formula; space group; observed; method; theoretical density at a temperature of 300 K [g cm⁻³]; static-lattice bulk modulus [GPa]; K(T = 0 K) [GPa]; K(T = 300 K) [GPa]; Cp(300 K) [J/(mol K)]; specific heat (300 K) [kJ/(kg K)]
MnP-type PdSi; Pnma; density 7.69 g/cm³; r²SCAN; 7.48; 162; 158; 153; 46.6; 0.346
monoclinic VTe₂; C2/m, no. 12; heat capacity 74.37 J/(mol K) (298.15 K, calorimetry); r2SCAN+rVV10; 6.45; 32; 31; 30; 74.1; 0.242
1T-HfS2; P-3m1; density 6.03 g/cm³, bulk modulus 31.9 GPa; r2SCAN+rVV10; 5.93; 29; 28; 26; 68.1; 0.281
scheelite-type BaMoO₄; -; density 4.975 g/cm³ (scheelite), bulk modulus 56 GPa (scheelite, high-pressure synchrotron powder X-ray diffraction), heat capacity 114.7 J/(mol K) (298 K); r²SCAN; 4.84; 63; 62; 60; 117.6; 0.395
orthorhombic Ca₂Ga₂O₅; Ima2, no. 46; -; r²SCAN; 4.51; 145; 140; 137; 180.9; 0.604